DFT results

MnSnO3 (manganese metastannate) in R-3, #148, at the lattice parameters of MgSnO3 by DFT (PBEsol) → lowest zone-centre optic mode frequency (negative when imaginary) 133.0 cm^-1
FeAu in P4/mmm by GAM → electronic density of states near the Fermi level (within about 0.2 eV) 0.964 states/eV per atom, DOS spin polarization near EF -71.15 %, largest on-site spin moment 3.151 μB; vs measured: FeAu (P4/mmm): ordered moment = 2.5 μB (film, for Fe)
ScSbSe3 in Pnma, #62 by HSE06+D3 → calculated bandgap 1.6 eV
C16H11N3O2 in P-1, #2 by r²SCAN+rVV10 → energy above the ground-state hull 285 meV atom⁻¹, cohesive energy of the solid 5.32 eV/atom, calculated density 1.50 g/cm³
Zn5MgCa6 in Cmmm, #65 by r2SCAN meta-GGA → plasma frequency 4.95 eV, rms Fermi velocity ⟨v_F²⟩^(1/2) 6.14 ×10⁵ m/s, product of electrical resistivity ρ and carrier mean free path λ 13.2 ×10⁻¹⁶ Ω m², lowest free-carrier plasma energy 4.69 eV, maximum plasma frequency 5.35 eV, ρ0λ along the best axis 11.6 ×10⁻¹⁶ Ω m²
Nb2AcRbO7 in P4/mmm, #123 by r²SCAN shifted to the HSE06 gap → ordinary refractive index at 589 nm 2.04, c-axis refractive index at 589 nm 2.07
AgCrP2S6 in C2/c by HSE06 hybrid DFT → calculated bandgap 1.8 eV; vs measured: AgCrP2S6 (P2/c): optical gap = 1.32 eV (300 K, absorption onset from transmission and reflection)
Fe4TiMg in F-43m, #216 by PET-OMat-S (machine-learned potential) → incompressibility 112 GPa
Rb2RhCl6 in Fm-3m by r²SCAN+rVV10 → 4p-projected electron count per Rb site in the occupied bands 6.0, band center ε_4p − EF of occupied Rb states -8.81 eV, 4d-projected electron count per Rh site in the occupied bands 7.4, band center ε_4d − EF of occupied Rh states -2.83 eV, 3p-projected electron count per Cl site in the occupied bands 5.4, band center ε_3p − EF of occupied Cl states -1.98 eV
Co3Ge7 in Im-3m, #229 by r2SCAN meta-GGA → plasma frequency 1.60 eV, rms Fermi velocity ⟨v_F²⟩^(1/2) 3.12 ×10⁵ m/s, product of electrical resistivity ρ and carrier mean free path λ 62.7 ×10⁻¹⁶ Ω m²
Ti3GeN2 in P63/mmc, #194 by r2SCAN meta-GGA → 3d-projected electron count per Ti site in the occupied bands 2.7, band center ε_3d − EF of occupied Ti states -3.21 eV, 4s-projected electron count per Ge site in the occupied bands 1.4, band center ε_4s − EF of occupied Ge states -9.18 eV, 4p-projected electron count per Ge site in the occupied bands 2.9, band center ε_4p − EF of occupied Ge states -3.80 eV
ScAlO3 (scandium aluminate) in C2/m, #12 by r2SCAN meta-GGA → self-trapping energy EST for electrons 0.38 eV, electron polaron level depth (E_CBM − ε_pol) 1.43 eV, depth of the small electron polaron state localised on scandium 1.43 eV
SnSiSe4 in P-42c, #112 by HSE06 with spin–orbit coupling → thermopower S (undoped, a direction, 900 K) -620 μV/K, Seebeck coefficient Sc of the undoped material at 900 K -576 μV/K
AgBaNaGeS4 in I-4, #82 by r2SCAN meta-GGA → electron effective mass for density of states calculations 0.62 m_e, NC (300 K) 1.2e+19 cm^-3, gap to the next-higher conduction band 1.09 eV, hole effective mass mh* 1.3 m_e, density of states effective mass of holes 1.3 m_e, effective valence band density of states (300 K) 3.5e+19 cm^-3
BaCoInO4 in P21 by r²SCAN+U → largest atomic magnetic moment 2.82 μB, saturation magnetisation μ_0M_s 0.00 T
CoRhZr2 in Cmcm, #63 by HSE06 hybrid DFT → electronic density of states near the Fermi level (within about 0.4 eV) 0.365 states/eV per atom
AlHf2 in I4/mmm, #139 by DFT (PBEsol) → incompressibility 117 GPa
SnHfSc, (100)-oriented slab, ~8 Å slab cut parallel to {110} of the tetragonal parent structure, with Lu occupying the outermost Sc sites by r2SCAN meta-GGA → work function Φ 3.9 eV
Bi4Au3La3 in I-43d, #220, O(Bi), growth conditions giving the lowest defect formation energy by r²SCAN+rVV10 with HSE06 band edges → defect formation energy of the +1 charge state for EF at the valence band edge 3.15 eV, defect formation energy of the 0 charge state for EF at the valence band edge 3.67 eV, defect formation energy of the -1 charge state for EF at the valence band edge 3.94 eV, defect formation energy of the -2 charge state for EF at the valence band edge 4.53 eV, defect formation energy of the -3 charge state for EF at the valence band edge 5.24 eV
ZrTm2O5 in C2/m, #12 by r²SCAN0 → ε_inf 3.28, lowest zone-center optical phonon frequency 87 cm^-1, maximum zone-center phonon frequency with LO-TO splitting 834 cm^-1
ScBaTe3(001) slab in C2/m, #12, 8.1 Å thick by HISS+SOC → calculated lowest direct band-gap energy E_dir 1.118 eV
Al3NiCoRu in P4mm, #99, under biaxial strain of +2% in the (110) plane by HSE06 hybrid DFT → cell volume per atom 12 Å3/atom
GaLiSi2O6 in C2/c, #15 by r2SCAN meta-GGA → average Bader charge of Li 0.92 e, average Bader charge of Ga 2.07 e, average Bader charge of Si 3.34 e, average Bader charge of O -1.61 e
PtFe7 in Im-3m, #229 by r²SCAN with spin–orbit coupling → orbital moment of Pt for a-axis magnetisation 0.096 μB